1. cubic NiAlGe (F-43m): LAK volume per atom 15.0 Å³/atom
2. monoclinic Cu3AgGa2Al2Te8 (C2), +1.6% biaxial strain parallel to (001): HSE06 hybrid DFT volume per atom 29.2 Å³/atom
3. monoclinic Ga4N3P (Pm): HSE06 hybrid DFT volume per atom 13.3 Å³/atom
4. tetragonal CaCuZn2Se4 (I-42m): PET-OMat-S (machine-learned potential) volume per atom 25.6 Å³/atom
5. tetragonal LaRuFeSi2 (I-4m2): HSE06 hybrid DFT volume per atom 16.9 Å³/atom
6. rhombohedral Nb2TaVC4 (R-3m): MACE-MPA-0 (machine-learned potential) volume per atom 10.8 Å³/atom
7. triclinic ZnIn3AsTe4 (P1): SCAN+rVV10 volume per atom 32.1 Å³/atom
8. monoclinic AgBi2Se4 (C2/m): r2SCAN+rVV10 volume per atom 27.2 Å³/atom
9. monoclinic Zn2Cd2SeS2Te (Cm): PET-OMat-S (machine-learned potential) volume per atom 26.3 Å³/atom
10. monoclinic Bi4InS7 (Cm): r2SCAN+rVV10 volume per atom 24.7 Å³/atom
11. monoclinic La2Y3Pd2 (C2/m): r2SCAN meta-GGA volume per atom 28.6 Å³/atom
12. orthorhombic ordered Mg1.5Zn1.5Al4 (Immm): r2SCAN meta-GGA volume per atom 17.6 Å³/atom
13. monoclinic WP2: r2SCAN meta-GGA volume per atom 14.7 Å³/atom [expt.: volume = 14.60 Å³/atom (diffraction)]
14. ThTe3 (Cmcm): r2SCAN+rVV10 volume per atom 36.5 Å³/atom
15. tetragonal LaAuZn2Ge (I4mm): r2SCAN meta-GGA volume per atom 20.2 Å³/atom
16. L12-ordered CoPt3, -1.5% uniaxial strain parallel to [110]: DFT (PBEsol) volume per atom 13.9 Å³/atom [expt.: unstrained CoPt3 (Pm-3m): volume = 14.06 Å³/atom (diffraction)]
17. β-Sn (I41/amd): MS0 volume per atom 26.9 Å³/atom [expt.: volume = 27.05 Å³/atom (diffraction)]
18. trigonal BaLaZn2Si2 (P-3m1), -2% biaxial strain parallel to (0001): r2SCAN meta-GGA volume per atom 23.9 Å³/atom
19. monoclinic Rb2AuCuSe2 (C2/m), +2% uniaxial strain parallel to [001]: SevenNet-0 (machine-learned potential) volume per atom 35.0 Å³/atom
20. monoclinic Hf3ZrS3Se5 (Cm): r2SCAN+D3(BJ) volume per atom 24.1 Å³/atom
21. orthorhombic HfNiRuZn (Pmmm): r2SCAN meta-GGA volume per atom 14.3 Å³/atom
22. orthorhombic ordered Ge0.125Si0.875 (Pmm2), +1% uniaxial strain parallel to [001]: GAM volume per atom 20.4 Å³/atom
23. orthorhombic ordered Sr0.5Ca0.5Au (Amm2): r2SCAN meta-GGA volume per atom 27.4 Å³/atom
24. rhombohedral Li4FeH6 (R-3c): r2SCAN+rVV10 volume per atom 7.6 Å³/atom